Calculated properties

## Nb7Ge [Pm-3]
HISS results
remark: without LO-TO splitting
highest Γ-point phonon frequency: 292 1/cm

## Hf3OTa [Pm-3m, cubic], +4.5% uniaxial strain along [110], other dimensions held
PET-OMat-S (machine-learned potential) results
remark: without LO-TO splitting
highest Γ-point phonon frequency: 448 1/cm

## CoTa2 [I4/mcm, tetragonal], -2% biaxial strain in the (001) plane
PET-OMAD-S (machine-learned potential) results
remark: without LO-TO splitting
highest Γ-point phonon frequency: 287 1/cm

## Cd3Mg2S3Te2 [R3m, rhombohedral], +1.6% uniaxial strain along [11-20]
DFT-HSE06 results
remark: without LO-TO splitting
highest Γ-point phonon frequency: 368 1/cm

## CSi7 [Amm2, orthorhombic], +3.38% shear strain between [100] and [001]
DFT-HSE06 results
remark: without LO-TO splitting
highest Γ-point phonon frequency: 652 1/cm

## Tm2O3 [Ia-3]
DFT-r2SCAN results
remark: without LO-TO splitting
highest Γ-point phonon frequency: 616 1/cm
measured: highest zone-centre phonon 604 cm⁻¹ (powder, Raman)

## MoS5Se3W3 [P3m1, trigonal], +1.6% uniaxial strain along [11-20]
HSE06+D3(BJ) results
remark: without LO-TO splitting
highest Γ-point phonon frequency: 494 1/cm

## wurtzite magnesium sulfide, started as wurtzite
DFT-PBEsol results
remark: without LO-TO splitting
highest Γ-point phonon frequency: 339 1/cm
measured: MgS (Fm-3m): highest zone-centre phonon 240 cm⁻¹ (infrared spectroscopy)

## In4PSb3 [Cm, monoclinic]
DFT-r2SCAN results
remark: without LO-TO splitting
highest Γ-point phonon frequency: 283 1/cm

## Cd4SSe2Te [I-42m, tetragonal]
DFT-PBEsol results
remark: without LO-TO splitting
highest Γ-point phonon frequency: 266 1/cm

## Al3N2P [I-4m2, tetragonal], on the lattice of Ga3N2P
DFT-r2SCAN results
remark: without LO-TO splitting
highest Γ-point phonon frequency: 642 1/cm

## AlBrFI [R3m, rhombohedral]
HSE06+D3 results
remark: without LO-TO splitting
highest Γ-point phonon frequency: 383 1/cm

## CsTe3V [C2221, orthorhombic], on the lattice of CsVSe3
DFT-r2SCAN results
remark: without LO-TO splitting
highest Γ-point phonon frequency: 330 1/cm

## plutonium triiodide, two-dimensional crystal
PET-OMat-S (machine-learned potential) results
remark: without LO-TO splitting
highest Γ-point phonon frequency: 125 1/cm

## CrHf2N3 [Immm, orthorhombic], +1.5% biaxial strain in the (001) plane, other dimensions held
MACE-MPA-0 (machine-learned potential) results
remark: without LO-TO splitting
highest Γ-point phonon frequency: 484 1/cm

## AgSbS16F6 [C2/c], at 1.5 GPa
HSE06+D3(BJ) results
remark: without LO-TO splitting
highest Γ-point phonon frequency: 661 1/cm

## MgGeN2 [R3m], +1% uniaxial strain along [0001], other dimensions held
PET-MAD-S 1.6 (machine-learned potential) results
remark: without LO-TO splitting
highest Γ-point phonon frequency: 841 1/cm

## Tl3BiSe3 [R3m]
DFT-r2SCAN results
remark: without LO-TO splitting
highest Γ-point phonon frequency: 182 1/cm

## magnesium orthogermanate [Fd-3m, cubic], at 3 GPa
rigid-ion Morse (force field) results
remark: without LO-TO splitting
highest Γ-point phonon frequency: 896 1/cm
measured: Mg2GeO4 (Fd-3m) at ambient pressure: highest zone-centre phonon 777 cm⁻¹ (powder, Raman)

## NaBiHf2O6 [R3], +3% uniaxial strain along [11-20]
DFT-PBEsol results
remark: without LO-TO splitting
highest Γ-point phonon frequency: 775 1/cm

## rock-salt neptunium arsenide
DFT-HSE06 results
remark: without LO-TO splitting
highest Γ-point phonon frequency: 189 1/cm

## Ga4NiPt2Y [R-3m, rhombohedral]
SevenNet-l3i5 (machine-learned potential) results
remark: without LO-TO splitting
highest Γ-point phonon frequency: 186 1/cm

## NbTi3 [I4/mmm, tetragonal]
DFT-r2SCAN results
remark: without LO-TO splitting
highest Γ-point phonon frequency: 241 1/cm

## Al2BPAs2 [P3m1], at 6 GPa
DFT-r2SCAN results
remark: without LO-TO splitting
highest Γ-point phonon frequency: 683 1/cm

## fingerite (Cu11O26V6)
DFT-r2SCAN results
remark: without LO-TO splitting
highest Γ-point phonon frequency: 949 1/cm

## AgBeGeLiS4 [I-4, tetragonal]
PET-MAD-S 1.6 (machine-learned potential) results
remark: without LO-TO splitting
highest Γ-point phonon frequency: 571 1/cm

## CoZr2 [I4/mcm, tetragonal]
PET-OMat-S (machine-learned potential) results
remark: without LO-TO splitting
highest Γ-point phonon frequency: 197 1/cm

## Bi3Mg2O14Sb3 [R-3m, rhombohedral]
DFT-r2SCAN results
remark: has imaginary modes; without LO-TO splitting
highest Γ-point phonon frequency: 788 1/cm

## P2SZr2 [I4/mmm, tetragonal]
PET-MAD-S 1.6 (machine-learned potential) results
remark: without LO-TO splitting
highest Γ-point phonon frequency: 414 1/cm

## AgNbWO6 [P-31c]
DFT-r2SCAN results
remark: has imaginary modes; without LO-TO splitting
highest Γ-point phonon frequency: 787 1/cm

## Cu2F2Na2O7P2 [C2/c, monoclinic]
PBEsol+U results
remark: without LO-TO splitting
highest Γ-point phonon frequency: 1167 1/cm

## LaAsS [Pnma]
DFT-r2SCAN results
remark: without LO-TO splitting
highest Γ-point phonon frequency: 262 1/cm